YbPo (Fm-3m): theory against experiment

### Volume
| source | value | notes |
|---|---|---|
| r²SCAN+rVV10 | 32.88 Å³/atom | calculated |
| r²SCAN+SOC | 33.15 Å³/atom | calculated |
| PBEsol | 32.07 Å³/atom | calculated |
| TM | 32.04 Å³/atom | calculated |
| r2SCAN | 33.74 Å³/atom | calculated |
| optB88-vdW | 33.27 Å³/atom | calculated |
| experiment | 35.00 Å³/atom | diffraction |

### Lattice constant a
| source | value | notes |
|---|---|---|
| r2SCAN | 6.463 Å | calculated |
| experiment | 6.542 Å | diffraction |